{"compound": "CsI", "space_group": "Fm3̄m, no. 225", "experimental value": "CsI (Pm-3m): Grüneisen parameter = 2 (expansion), heat capacity = 52 J/(mol K) (300 K), standard entropy = 123 J/(mol K) (298 K); CsI (cubic, Pm-3m): linear thermal expansion coefficient = 50 10⁻⁶/K (single crystal)", "method": "DFT (PBEsol)", "mean linear expansion coefficient α at 300 K [ppm/°C]": 40.31, "mode-averaged Grüneisen parameter at T = 300 K": 1.642, "isobaric heat capacity Cp at T = 300 K [J/(mol K)]": 52.60, "S(298.15 K) [J/(mol K)]": 126.20}
{"compound": "ZnTe", "space_group": "F-43m", "experimental value": "linear thermal expansion coefficient = 8.3 10⁻⁶/K, Grüneisen parameter = 0.07 (zincblende, low-temperature limit, from thermal expansion), heat capacity = 11.9 cal/(mol K), standard entropy = 78.2 J/(mol K) (298 K)", "method": "DFT (PBEsol)", "mean linear expansion coefficient α at 300 K [ppm/°C]": 8.204, "mode-averaged Grüneisen parameter at T = 300 K": 0.874, "isobaric heat capacity Cp at T = 300 K [J/(mol K)]": 48.38, "S(298.15 K) [J/(mol K)]": 81.76}
{"compound": "MgCd", "space_group": "Pmma", "experimental value": "heat capacity = 51.6 J/(mol K) for MgCd (298 K)", "method": "DFT (PBEsol)", "mean linear expansion coefficient α at 300 K [ppm/°C]": 24.87, "mode-averaged Grüneisen parameter at T = 300 K": 1.957, "isobaric heat capacity Cp at T = 300 K [J/(mol K)]": 50.38, "S(298.15 K) [J/(mol K)]": 79.72}
{"compound": "ZrTi₂B₆", "space_group": "R3̄m, no. 166", "method": "DFT (PBEsol)", "mean linear expansion coefficient α at 300 K [ppm/°C]": 4.718, "mode-averaged Grüneisen parameter at T = 300 K": 1.304, "isobaric heat capacity Cp at T = 300 K [J/(mol K)]": 136.26, "S(298.15 K) [J/(mol K)]": 90.99}
{"compound": "L12 PdAu₃", "method": "DFT (PBEsol)", "mean linear expansion coefficient α at 300 K [ppm/°C]": 12.75, "mode-averaged Grüneisen parameter at T = 300 K": 2.778, "isobaric heat capacity Cp at T = 300 K [J/(mol K)]": 101.40, "S(298.15 K) [J/(mol K)]": 174.00}
{"compound": "InB₃N₄", "space_group": "P4̄3m, no. 215", "method": "PET-OMAD-S (machine-learned potential)", "mean linear expansion coefficient α at 300 K [ppm/°C]": 4.861, "mode-averaged Grüneisen parameter at T = 300 K": 1.380, "isobaric heat capacity Cp at T = 300 K [J/(mol K)]": 110.80, "S(298.15 K) [J/(mol K)]": 76.832}
{"compound": "rock-salt ZrC", "experimental value": "linear thermal expansion coefficient = 6.74 10⁻⁶/K (NaCl type, ceramic, 293 to 1273 K), heat capacity = 38 J/(mol K), standard entropy = 33.3 J/(mol K) (cubic, 298 K)", "method": "DFT (PBEsol)", "mean linear expansion coefficient α at 300 K [ppm/°C]": 5.454, "mode-averaged Grüneisen parameter at T = 300 K": 1.581, "isobaric heat capacity Cp at T = 300 K [J/(mol K)]": 37.90, "S(298.15 K) [J/(mol K)]": 32.68}
{"compound": "rock-salt PbTe", "experimental value": "linear thermal expansion coefficient = 20.4 10⁻⁶/K (303 K), Grüneisen parameter = 2.03 (rocksalt, X-ray diffraction), heat capacity = 50.6 J/(mol K) (cubic, 298 K), standard entropy = 110 J/(mol K) (298 K)", "method": "DFT-LDA", "mean linear expansion coefficient α at 300 K [ppm/°C]": 16.62, "mode-averaged Grüneisen parameter at T = 300 K": 1.933, "isobaric heat capacity Cp at T = 300 K [J/(mol K)]": 50.76, "S(298.15 K) [J/(mol K)]": 106.74}
{"compound": "TaNb₃Ru₄Sb₄", "space_group": "P4̄3m, no. 215", "method": "DFT (PBEsol)", "mean linear expansion coefficient α at 300 K [ppm/°C]": 5.814, "mode-averaged Grüneisen parameter at T = 300 K": 1.622, "isobaric heat capacity Cp at T = 300 K [J/(mol K)]": 282.1, "S(298.15 K) [J/(mol K)]": 369.5, "birefringence n∥ − n⊥ relative to the optic axis": 0.000}
{"compound": "Na", "space_group": "P6₃/mmc, no. 194", "experimental value": "Na (Im-3m): heat capacity = 28.4 J/(mol K) (293 K); Na (bcc, Im-3m): Grüneisen parameter = 1.25, standard entropy = 51.46 J/(mol K) (298.15 K); Na (phase not stated): linear thermal expansion coefficient = 71 10⁻⁶/K (mean value, solid below melting point)", "method": "PET-OMAD-S (machine-learned potential)", "mean linear expansion coefficient α at 300 K [ppm/°C]": 50.10, "mode-averaged Grüneisen parameter at T = 300 K": 1.081, "isobaric heat capacity Cp at T = 300 K [J/(mol K)]": 25.72, "S(298.15 K) [J/(mol K)]": 47.45}
{"compound": "Al3GaAs4", "space_group": "P-43m", "method": "DFT (PBEsol)", "mean linear expansion coefficient α at 300 K [ppm/°C]": 4.405, "mode-averaged Grüneisen parameter at T = 300 K": 0.583, "isobaric heat capacity Cp at T = 300 K [J/(mol K)]": 179.36, "S(298.15 K) [J/(mol K)]": 232.32}
{"compound": "CuRhO₂", "space_group": "C2/m, no. 12", "method": "DFT (PBEsol)", "mean linear expansion coefficient α at 300 K [ppm/°C]": 4.035, "mode-averaged Grüneisen parameter at T = 300 K": 0.785, "isobaric heat capacity Cp at T = 300 K [J/(mol K)]": 74.76, "S(298.15 K) [J/(mol K)]": 79.76}
{"compound": "zinc-blende BP", "space_group": "F4̄3m, no. 216", "experimental value": "linear thermal expansion coefficient = 3.2 10⁻⁶/K (zinc blende, 300 K, single-crystal XRD plus neutron powder diffraction), heat capacity = 29.6 J/(mol K) (cubic), standard entropy = 27 J/(mol K)", "method": "DFT (PBEsol)", "mean linear expansion coefficient α at 300 K [ppm/°C]": 2.889, "mode-averaged Grüneisen parameter at T = 300 K": 0.697, "isobaric heat capacity Cp at T = 300 K [J/(mol K)]": 29.38, "S(298.15 K) [J/(mol K)]": 19.806}
{"compound": "TaNb₃", "space_group": "Fm3̄m, no. 225", "method": "DFT (PBEsol)", "mean linear expansion coefficient α at 300 K [ppm/°C]": 7.112, "mode-averaged Grüneisen parameter at T = 300 K": 1.713, "isobaric heat capacity Cp at T = 300 K [J/(mol K)]": 100.64, "S(298.15 K) [J/(mol K)]": 147.76}
{"compound": "SrAl4", "space_group": "Fmmm", "method": "DFT (PBEsol)", "mean linear expansion coefficient α at 300 K [ppm/°C]": 15.00, "mode-averaged Grüneisen parameter at T = 300 K": 1.451, "isobaric heat capacity Cp at T = 300 K [J/(mol K)]": 117.00, "S(298.15 K) [J/(mol K)]": 148.10}
{"compound": "AuAlGa", "space_group": "F4̄3m, no. 216", "method": "PET-OMAD-S (machine-learned potential)", "mean linear expansion coefficient α at 300 K [ppm/°C]": 13.55, "mode-averaged Grüneisen parameter at T = 300 K": 1.791, "isobaric heat capacity Cp at T = 300 K [J/(mol K)]": 72.30, "S(298.15 K) [J/(mol K)]": 108.75}
{"compound": "body-centered cubic V", "system": "12 GPa", "experimental value": "V (Im-3m) at ambient pressure: Grüneisen parameter = 1.3 (295 K, from tabulated expansion), heat capacity = 25.4 J/(mol K) (293 K, sand cast); V (bcc, Im-3m) at ambient pressure: linear thermal expansion coefficient = 8.3 10⁻⁶/K (273 to 373 K), standard entropy = 7.05 cal/(mol K) (298 K)", "method": "DFT (PBEsol)", "mean linear expansion coefficient α at 300 K [ppm/°C]": 6.206, "mode-averaged Grüneisen parameter at T = 300 K": 1.388, "isobaric heat capacity Cp at T = 300 K [J/(mol K)]": 24.10, "S(298.15 K) [J/(mol K)]": 28.02}
{"compound": "bcc Cr", "system": "8 GPa", "experimental value": "Cr (Im-3m) at ambient pressure: linear thermal expansion coefficient = 6.2 10⁻⁶/K (298 K, wrought), standard entropy = 23.77 J/(mol K); Cr (bcc, Im-3m) at ambient pressure: Grüneisen parameter = 1.5, heat capacity = 24 J/(mol K) (293 K)", "method": "DFT (PBE)", "mean linear expansion coefficient α at 300 K [ppm/°C]": 5.751, "mode-averaged Grüneisen parameter at T = 300 K": 1.530, "isobaric heat capacity Cp at T = 300 K [J/(mol K)]": 22.43, "S(298.15 K) [J/(mol K)]": 21.79}
{"compound": "rock-salt KCl", "system": "2 GPa", "experimental value": "KCl (Fm-3m) at ambient pressure: Grüneisen parameter = 1.45 (high-temperature limit, thermal expansion data); KCl (NaCl structure, Fm-3m): heat capacity = 50.6 J/(mol K) (298 K, zero-pressure intercept of linear fit); KCl (sylvite, Fm-3m) at ambient pressure: linear thermal expansion coefficient = 36 10⁻⁶/K, standard entropy = 82.59 J/(mol K) (298 K)", "method": "PET-OMAD-S (machine-learned potential)", "mean linear expansion coefficient α at 300 K [ppm/°C]": 26.26, "mode-averaged Grüneisen parameter at T = 300 K": 1.529, "isobaric heat capacity Cp at T = 300 K [J/(mol K)]": 49.90, "S(298.15 K) [J/(mol K)]": 77.64}
{"compound": "CsCl-type LaIn", "space_group": "Pm3̄m, no. 221", "method": "DFT (PBEsol)", "mean linear expansion coefficient α at 300 K [ppm/°C]": 11.97, "mode-averaged Grüneisen parameter at T = 300 K": 1.394, "isobaric heat capacity Cp at T = 300 K [J/(mol K)]": 50.66, "S(298.15 K) [J/(mol K)]": 99.32}
{"compound": "LiI", "space_group": "Fm3̄m, no. 225", "experimental value": "linear thermal expansion coefficient = 58 10⁻⁶/K (NaCl type), Grüneisen parameter = 2.26 (rock salt, single crystal, 295 K, thermodynamic), heat capacity = 51 J/(mol K) (298.15 K, evaluated compilation), standard entropy = 86.8 J/(mol K) (298.15 K, evaluated compilation)", "method": "PET-OMAD-S (machine-learned potential)", "mean linear expansion coefficient α at 300 K [ppm/°C]": 37.50, "mode-averaged Grüneisen parameter at T = 300 K": 1.586, "isobaric heat capacity Cp at T = 300 K [J/(mol K)]": 50.36, "S(298.15 K) [J/(mol K)]": 83.82}
{"compound": "Nowotny–Juza LiZnAs", "method": "PET-OMAD-S (machine-learned potential)", "mean linear expansion coefficient α at 300 K [ppm/°C]": 17.27, "mode-averaged Grüneisen parameter at T = 300 K": 1.358, "isobaric heat capacity Cp at T = 300 K [J/(mol K)]": 69.45, "S(298.15 K) [J/(mol K)]": 90.18}
{"compound": "galena (PbS)", "space_group": "Fm3̄m, no. 225", "experimental value": "linear thermal expansion coefficient = 19 10⁻⁶/K (galena, 300 K), Grüneisen parameter = 1.98 (polycrystal, 320 K), heat capacity = 49.4 J/(mol K), standard entropy = 91.2 J/(mol K) (298.15 K, evaluated compilation)", "method": "DFT-LDA", "mean linear expansion coefficient α at 300 K [ppm/°C]": 16.44, "mode-averaged Grüneisen parameter at T = 300 K": 2.010, "isobaric heat capacity Cp at T = 300 K [J/(mol K)]": 49.60, "S(298.15 K) [J/(mol K)]": 86.66}
{"compound": "CaCd3O4", "space_group": "Pm-3m", "method": "DFT (PBEsol)", "mean linear expansion coefficient α at 300 K [ppm/°C]": 12.82, "mode-averaged Grüneisen parameter at T = 300 K": 1.891, "isobaric heat capacity Cp at T = 300 K [J/(mol K)]": 180.00, "S(298.15 K) [J/(mol K)]": 211.60}